Simulation summary

Eliashberg theory (on r2SCAN's linear response, with PBEsol's spin-orbit correction) run on super-Cmcm InSb finished: Sommerfeld constant from r2SCAN with any spin-orbit coupling correction included = 3.54 mJ/(mol K²), anisotropic Migdal–Eliashberg critical temperature Tc (r²SCAN, SOC-corrected where applicable) = 4.0 K, dimensionless e-ph coupling constant = 0.93, superconducting transition temperature from isotropic Eliashberg theory = 3.9 K, spread of the SC gap Δ(k) over the FS (r2SCAN, incl. any SOC correction) = 23 %, r2SCAN London penetration depth λL in the clean limit, including any SOC correction = 44 nm [measured: InSb (like A5): superconducting temperature 4.8 K (metastable, quenched from 170 kbar into liquid N2)]
rev-vdW-DF2 run on SiC in P-6m2, +1% uniaxial strain along [11-20] finished: volume = 13.9 Å3/atom [measured: unstrained SiC (24-layer polytype, R3m): volume 10.37 Å³/atom (diffraction)]
r2SCAN+rVV10 run on BiRuO5 in P2_1 finished: volume = 13.9 Å3/atom
DFT (r2SCAN) run on TiRh3In2 in P4/mmm finished: shear modulus G = 65.0 GPa, tensile modulus = 174 GPa, Poisson's ratio (μ) = 0.34, calculated density = 10.2 g/cm³, K = 178 GPa, universal anisotropy = 0.78
r2SCAN+U run on Cu2AlRhO4 in P-3m1 finished: ΔEf = -1.60 eV atom⁻¹
r2SCAN+U+rVV10 run on HgInVI6 in P312 finished: maximum local spin magnetic moment μ_spin within a sphere = 2.64 Bohr magnetons
DFT (r2SCAN) run on Cu0.746Pd0.254 in Fm-3m, random substitutional alloy finished: ΔE_mix = -65.2 meV per atom, interaction parameter of mixing Ω_mix = -0.344 eV per shared site, total spin moment per atom = 0.00 μB/atom, calculated density = 9.95 g/cm³, deviation from Vegard's law, (V − V_Vegard)/V_Vegard = 1.2 %
HSE06+SOC run on Be2Si2AsP3 in C2 finished: intrinsic electrical conductivity divided by the relaxation time at 900 K = 0.00028 ×10¹⁸ per Ω m s